Task: estimate the PBEsol result for HgSiF6 (mercury(II) hexafluorosilicate) (space group R-3) (on the lattice of HgGeF6) (remark: without LO-TO splitting).
Answer: top optical phonon 662 cm⁻¹

Task: estimate the r2SCAN result for SrPt3Si2 (space group P63/mmc).
Answer: states at Fermi level with spin-orbit coupling 0.41 per eV per atom

Q: What does r2SCAN+rVV10 give for the (11-20) surface of SnC (space group R-3m) (3.5 Å film) (remark: doubtful: it includes the strain energy of another functional's geometry)?
A: The surface energy is 0.76 J/m².

Task: estimate the HSE06 result for NbRhLi4O6 (space group C2).
Answer: calculated least direct gap 4.04 eV and calculated band gap with spin-orbit coupling 3.84 eV

Q: What does r2SCAN+rVV10 with HSE06 band edges give for P63/mmc WS2(0001) on Cmce KO(111)?
A: The valence offset (film less substrate) is -0.20 eV and the conduction offset (film less substrate) is -2.93 eV.

Task: estimate the r2SCAN result for CoMnCrSi (space group F-43m).
Answer: bulk modulus 164 GPa

Task: estimate the r2SCAN result for SrRuIrO6 (space group P312) (at 600 K).
Answer: lattice thermal conductivity 2.9 W/(m K), isotopically pure lattice thermal conductivity 2.9 W/(m K), lattice thermal conductivity in 100 nm grains 2.4 W/(m K), lattice thermal diffusivity 1.0 mm²/s, isochoric heat capacity 2.77 MJ/(m³ K) and heat capacity weighted anharmonic linewidth percent of frequency 3.8

Q: What does r2SCAN shifted to the HSE06 gap give for ZrK2As2O6 (space group P-3m1)?
A: The onset of direct absorption at 1 per μm is 5.09 eV, the calculated onset above band gap is 0.37 eV, the onset of direct absorption at 10 per μm is 5.37 eV, the direct absorption at 589 nm is 0.00 per μm and the efficiency of an ideal solar cell 0.5 μm thick by direct absorption is 0.0 %.

Task: estimate the PBEsol result for AgPt (10-11) (space group R-3m) (9.6 Å film).
Answer: work function 4.91 eV

Task: estimate the r2SCAN+rVV10 result for LaZn5(0001) (P6/mmm)/Ta(110) (Im-3m).
Answer: work of separation 3.80 J/m², shortest distance across 2.60 Å and contact potential -0.30 eV

Q: What does r2SCAN+rVV10 give for Cr(N2H5)2(SO4)2 (chromium(II) hydrazinium sulfate) (space group P-1)?
A: The highest phonon frequency is 3438 cm-1, the highest longitudinal phonon frequency at gamma is 3438 cm-1, the mean phonon frequency is 1054 cm-1, the Debye temperature of the mean phonon frequency is 2021 K, the widest phonon gap is 1379 cm-1 and the zero point energy is 196.0 meV/atom.

Q: What does r2SCAN+rVV10 give for Si0.78La0.22O1.47N0.28 glass (remark: a learned potential made the glass; this method failed its lab check; its conductivities tend to be low)?
A: The Allen-Feldman thermal conductivity at 300 K is 0.732 W/(m K) and the thermal diffusivity at 300 K is 0.386 mm²/s.

Task: estimate the r2SCAN+D4 result for AlAgSiTe2Se2 (space group C2).
Answer: energy of formation -0.44 eV per atom

Task: estimate the r2SCAN result for ZrHg3S2F6 (space group P-3m1).
Answer: volume 19.0 Å³ per atom

Task: estimate the HSE06 result for CuNa4CsO2Se (space group P4/mmm).
Answer: volume 23.6 Å³ per atom

Q: What does r2SCAN+U give for CaMnO4B (space group Pnma)?
A: The other spins edge below the valence band top is 1.54 eV and the other spins edge above the conduction band bottom is 1.05 eV.

Q: What does r2SCAN give for Rb2SiH6 (space group Fm-3m) (on the lattice of Cs2SiH6)?
A: The mean distance to the nearest neighbour is 1.936 Å and the mean distance from the Rb site to its 12 nearest neighbours is 3.058 Å.

In the lab, unstrained In2Pt (Fm-3m) shows a volume of 21.37 Å³/atom (diffraction).
Task: estimate the SCAN+rVV10 result for In2Pt (space group Fm-3m) (+0.75% uniaxial strain along [110]).
Answer: volume 21.2 Å³ per atom

Q: What does r2SCAN give for ZnPr2BaO5 (space group I4/mcm) (at 600 K)?
A: The lattice thermal conductivity within one 100 nm grain (a) is 1.5 W/(m K), the lattice thermal conductivity within one 100 nm grain (b) is 1.5 W/(m K) and the lattice thermal conductivity within one 100 nm grain (c) is 1.6 W/(m K).

Task: estimate the r2SCAN result for SnCu3O4 (space group Cm).
Answer: volume 12.7 Å³ per atom

Q: What does r2SCAN give for Sn2C13Si (space group P3m1)?
A: The volume is 9.1 Å³ per atom.

Q: What does r2SCAN+rVV10 give for haydeeite (Cu3MgO6H6Cl2)?
A: The elastic constant (C11) is 116 GPa, the elastic constant (C12) is 39.5 GPa, the elastic constant (C13) is 25.8 GPa, the elastic constant (C33) is 68.8 GPa, the elastic constant (C44) is 21.4 GPa and the elastic constant (C14) is -0.7 GPa.

Task: estimate the r2SCAN+U result for Fe2Cu2Y4Sr2O13 (space group C2/c).
Answer: energy of formation -2.81 eV per atom

Task: estimate the r2SCAN+U on a learned potential's paths result for vacancy-mediated Mg self-diffusion in VMg2O4 (space group I4_1/amd) (ion charge: 2, path: the easiest).
Answer: migration barrier 0.75 eV